rhombohedral Ti2SiN (#166), on the lattice of Ti2GeN by GGA-PBEsol => density of states within about 0.2 eV of the Fermi energy 0.698 states/eV per atom, mean Fermi velocity ⟨v_F⟩ 3.936 10⁵ m/s
orthorhombic MgSn2Sb2 (#36) by r2SCAN+rVV10 (remark: metallic, and in good metals electrons carry most of the heat) => K/μ 2.49, v_l 3.08 km s⁻¹, transverse sound velocity 1.57 km s⁻¹, mean acoustic wave velocity 1.76 km s⁻¹, Debye temp. 172 K, minimum phonon thermal conductivity 0.37 W/(m·K)
InGaSb2(112) (P-4m2) [zincblende (110)] with an InSb(110) (F-43m) overlayer, fit 2 by r2SCAN+rVV10 (remark: not checked against measurements) => valence band offset (InSb relative to InGaSb2) -0.09 eV, conduction band offset (InSb relative to InGaSb2) -0.06 eV
monoclinic CaLaO2(O2) (#8) by GW (G0W0@HSE06) => calculated energy band gap 3.07 eV
Ag2ZnGa3 (Pmm2) by r²SCAN => ε_1 at 633 nm -31, imaginary dielectric function ε_2(633 nm) 21
orthorhombic Ag2ZnSnTe2S2 (#42) by HSEsol => magnetization M 0.00 μB per atom
tetragonal LaUO2I2 (#99) by r2SCAN+rVV10 => electric field gradient V_zz at La 9.32 ×10²¹ V/m², EFG asymmetry parameter η at the La site 0.19, absolute value of the nuclear quadrupole coupling constant of lanthanum 46.4 MHz, highest ν_NQR(La) 9.91 MHz, electric field gradient V_zz at O -0.84 ×10²¹ V/m², EFG asymmetry parameter η at the O site 0.09
orthorhombic Ag3SbS4 (#31) by DD-RSH-CAM with spin-orbit coupling => calculated DD-RSH-CAM minimum direct gap minus fundamental gap 0.00 eV
orthorhombic Ca5Ga6O14 (#36) by r²SCAN => mean onsite force constant of the calcium atoms 131 N/m, mean onsite force constant of the gallium atoms 384 N/m, mean onsite force constant of the oxygen atoms 222 N/m
orthorhombic cobalt(II) metavanadate (#60) by r2SCAN+U (remark: the magnetic order is undecided) => magnetization M 0.33 μB per atom; vs expt.: CoV2O6 (P-1): saturation moment per atom 0.3222 μB (powder, in a saturating field, 2 K, magnetisation isotherm)
orthorhombic strontium dioxide (#71), +2% uniaxial strain along [100] by r²SCAN (remark: without LO-TO splitting) => ω_max(Γ) 876 cm-1; vs expt.: unstrained SrO2 (I4/mmm): highest zone-centre phonon 865 cm⁻¹ (powder, Raman)
monoclinic RbYMnWO6 (#4) by r2SCAN+U => W 5d electron count per atom (filled states) 3.0, occupied W 5d band center relative to the valence band maximum -5.37 eV, O 2p electron count per atom (filled states) 5.0, occupied O 2p band center relative to the valence band maximum -3.54 eV
triclinic C4H6AuClN2 (#2) by r2SCAN+rVV10 => calculated energy band gap 3.56 eV
Ga2AsP(112) (P-4m2) [zincblende (110)] with a GaAs(110) (F-43m) overlayer, fit 2 by r2SCAN+rVV10 with dielectric-dependent hybrid r2SCAN band edges (remark: not checked against measurements) => valence band offset (GaAs relative to Ga2AsP) 0.22 eV, conduction band offset (GaAs relative to Ga2AsP) -0.28 eV
orthorhombic Ba2AlNpTe5 (#36) by r2SCAN+rVV10 => cohesive energy (E_coh) 4.34 eV atom⁻¹, D_calc 6.00 g/cm3, energy of formation including the spin-orbit interaction -1.466 eV atom⁻¹
V3Cr2B6 (Cmmm) by r²SCAN => modulus of rigidity (G) 243 GPa, Young's modulus of elasticity 575 GPa
monoclinic ZrNi6Zn5 (#10) by r²SCAN => unscreened Drude plasma frequency ħω_p 3.60 eV, lowest of the three principal unscreened plasma energies 2.53 eV, lowest plasmon frequency 14.05 eV, LSPR quality factor −ε′/ε″ (λ = 633 nm) 0.05, solar-weighted absorptance of an optically thick sample 41 %, luminous transmittance T_lum for a 10 nm thin film 22 %
rhombohedral magnesium orthotellurate (#146) by r²SCAN => n (E ⊥ c) 1.800, refractive index n_c (E ∥ c) 1.790
tetragonal La2Pt4Al3Ge (#115) by r²SCAN => formation energy from the elements -1.16 eV atom⁻¹
monoclinic Cs2PbZn2S4 (#12) by r2SCAN+rVV10 => formation energy from the elements -1.08 eV atom⁻¹
ScZrGe (P4/nmm) by HSE06 => density of states within about 0.2 eV of the Fermi energy 0.397 states/eV per atom
LaPtSn3 (P21/m) by r²SCAN => electric field gradient V_zz at La -8.45 ×10²¹ V/m², EFG asymmetry parameter η at the La site 0.68, absolute value of the nuclear quadrupole coupling constant of lanthanum 42.1 MHz, highest ν_NQR(La) 8.58 MHz
NbVO4 (I41md) by r2SCAN+U => Curie temp. 67 K, MFA critical temperature T_c 118 K, Weiss constant θ 118 K, magnon bandwidth W 63 meV, spin-wave stiffness coefficient 25 meV Å², exchange stiffness 0.30 pJ/m
monoclinic Mg3HfZrTiN6 (#5) by optPBE-vdW => bulk modulus B 188 GPa